scheelite-type MoPbO4 by PBEsol -> volume 15 Å³ per atom [experiment: volume 14.90 Å³/atom (diffraction)]
Cu4Mg4Y3 in Immm, no. 71 by r2SCAN -> interband ε2 (0.5 eV) 95, interband ε2 (0.75 eV) 55, interband ε2 (1 eV) 36, interband ε2 (1.25 eV) 25, interband ε2 (1.5 eV) 18, interband ε2 (2 eV) 15
LaRuAl4Ge2 in P4/mmm by r2SCAN -> nearest neighbours (Ge–Ge) 2.47 Å, nearest neighbours (Ru–Al) 2.50 Å, nearest neighbours (La–Ge) 3.24 Å
SnSr2O4 in P42/ncm, no. 138 by r2SCAN -> highest phonon frequency 761 cm-1, mean phonon frequency 286 cm-1, Debye temperature of the mean phonon frequency 548 K, widest phonon gap 65 cm-1, zero point energy 53.2 meV/atom, isochoric specific heat at 298 K 0.405 J/(g K)
Al2AgTi in P-6m2, no. 187 by PBEsol -> bulk modulus 115 GPa
KPtCl6 in C2/c by r2SCAN+rVV10 -> net spin moment (with spin-orbit coupling) 0.62 μB per formula unit
Y2SrF8 in C2/m, no. 12, uniaxially strained by -1.5% along [001] by PET-MAD-S 1.6 (machine-learned potential) -> volume 13 Å³ per atom
ULi2Cl6 in P-31m, no. 162, (0001)-oriented surface by r2SCAN -> surface energy 0.1 J/m²
orthorhombic-I ZrO2 in Pbca, no. 61, electron transport by r2SCAN with spin–orbit coupling -> highest power factor over relaxation time (300 K) 8.2 ×10¹⁰ W/(m K² s), highest power factor over relaxation time (600 K) 19 ×10¹⁰ W/(m K² s)
FeWTi2 in P4/mmm, no. 123 by r2SCAN -> absorption of a small sphere in water (400 to 700 nm) 13 μm²/μm³, absorption of a small sphere in water (700 to 1350 nm) 4.5 μm²/μm³
Sn2ZrS3Se3 in P3m1, no. 156 by rVV10 -> mean electron effective mass 0.46 electron masses
HfTiSe4 in P2/m, holes by r2SCAN with spin–orbit coupling (remark: The undoped crystal's own electrons and holes change the coefficient by 10 μV/K or more up to 10¹⁹ per cm³ at 300 K, up to 10²⁰ at 600 K and up to 10²⁰ at 900 K, and the second set's often at heavier doping and lower temperature too. Those values hang on the overlap, and on giving electrons and holes the same relaxation time. r2SCAN can close a real gap. HSE06 gives these bands a gap of 0.27 eV) -> Seebeck coefficient at 900 K (doping 1e+18 per cm³) 16 μV/K, Seebeck coefficient at 900 K (doping 1e+19 per cm³) 19 μV/K, Seebeck coefficient at 900 K (doping 1e+20 per cm³) 50 μV/K, Seebeck coefficient at 900 K (doping 1e+21 per cm³) 79 μV/K
KBeMnSe3 in Cmcm by r2SCAN -> formation energy -1.0 eV per atom
MnRb2GeBr6 in Fm-3m, no. 225 by r2SCAN+U+rVV10 -> formation energy -1.4 eV per atom
PbSr2Cl6 in P42/mnm, no. 136 by r2SCAN+rVV10 shifted to the HSE06 gap -> refractive index at long wavelengths 1.73, electronic permittivity 3.01, refractive index at 589 nm 1.77, birefringence at long wavelengths 0.042, birefringence at 589 nm 0.045, Abbe number 30
SnAuPdLa in P-6m2, no. 187 by r2SCAN -> elastic constant (C11) 129 GPa, elastic constant (C12) 81.1 GPa, elastic constant (C13) 66.2 GPa, elastic constant (C33) 94.4 GPa, elastic constant (C44) 31.0 GPa
BiCu3Se3 in R-3 by r2SCAN -> quadrupole coupling size (Cu) 14.4 MHz, highest NQR line (Cu) 8.13 MHz, field gradient Vzz (Se) -11.4 ×10²¹ V/m², field gradient's asymmetry (Se) 0.70
ZrRu2Zn in P4/mmm by r2SCAN -> interband ε2 (0.5 eV) 65, interband ε2 (0.75 eV) 49, interband ε2 (1 eV) 34, interband ε2 (1.25 eV) 23, interband ε2 (1.5 eV) 16, interband ε2 (2 eV) 9.3
Al2In3Sb2As3 in R3m, no. 160, uniaxially strained by +2% along [1-100] by r2SCAN+D3(BJ)-ATM -> energy relative to the unstrained cell 2.712 meV/atom, uniaxial stress, positive in tension 1.558 GPa
MnTbB4 in Pbam, no. 55 by r2SCAN (remark: 4f moments left out) -> log moment slope with log volume 2.45, hydrostatic bulk modulus 186 GPa
CuRb4CsO2Se in P4/mmm, no. 123 by r2SCAN+rVV10 shifted to the HSE06 gap -> calculated onset above band gap 0.52 eV, onset of direct absorption at 10 per μm 3.90 eV, direct absorption at 589 nm 0.00 per μm, efficiency of an ideal solar cell 0.5 μm thick by direct absorption 4.1 %
C15H10N4 in P-1, no. 2 by r2SCAN+rVV10 -> elastic constant (C11) 14.5 GPa, elastic constant (C12) 2.4 GPa, elastic constant (C13) 9.6 GPa, elastic constant (C22) 17.8 GPa, elastic constant (C23) 4.6 GPa, elastic constant (C33) 42.8 GPa
HfNpSe4 in Imma, no. 74 by r2SCAN+rVV10 -> field gradient Vzz (Hf) 3.14 ×10²¹ V/m², field gradient's asymmetry (Hf) 0.49, quadrupole coupling size (Hf) 255 MHz, highest NQR line (Hf) 53.4 MHz
TaIrS4 in Pmn21 by HSE06 -> calculated least direct gap 1.06 eV, calculated band gap with spin-orbit coupling 0.99 eV, calculated least direct gap with spin-orbit coupling 1.05 eV
Bi3LiS5 in C2/m, no. 12 by r2SCAN shifted to the HSE06 gap with spin–orbit coupling -> refractive index at 589 nm (perpendicular to the ab plane) 3.96, refractive index at 589 nm (along a) 4.41, refractive index at 589 nm (along b) 4.87
TaIr3Ba4O12 in R-3m, no. 166 by r2SCAN -> electron mass (in the ab plane) 1.7 m_e, electron mass (along c) 0.44 m_e
Sn2NpTl3S6 in C2/m, no. 12 by r2SCAN+rVV10 -> states at the Fermi level per eV per atom of its element (Tl 6s) 0.045, states at the Fermi level per eV per atom of its element (Tl 6p) 0.10, states at the Fermi level per eV per atom of its element (Np 6d) 0.30, states at the Fermi level per eV per atom of its element (Np 5f) 0.49, states at the Fermi level per eV per atom of its element (Sn 5s) 0.65, states at the Fermi level per eV per atom of its element (Sn 5p) 0.020
La2Pd2Pt4Si in I4/mmm by r2SCAN -> quadrupole coupling size (Pd) 107 MHz, highest NQR line (Pd) 32.0 MHz, field gradient Vzz (Si) 1.78 ×10²¹ V/m², field gradient's asymmetry (Si) 0.00
Y2RuGe in Amm2 by r2SCAN -> nearest neighbours (Ru–Ge) 2.53 Å, nearest neighbours (Y–Ru) 2.91 Å
InSbSTe2 in Pm by HSE06+D3 -> volume 29 Å³ per atom
B2 AlCo in Pm-3m, no. 221, +3% equibiaxial strain in (111), other strain components zero by MACE-MPA-0 (machine-learned potential) (remark: without LO-TO splitting) -> highest zone-center phonon frequency 272 cm⁻¹
Mg2SrSb2 in P-3m1, no. 164 by r2SCAN -> bulk modulus 41 GPa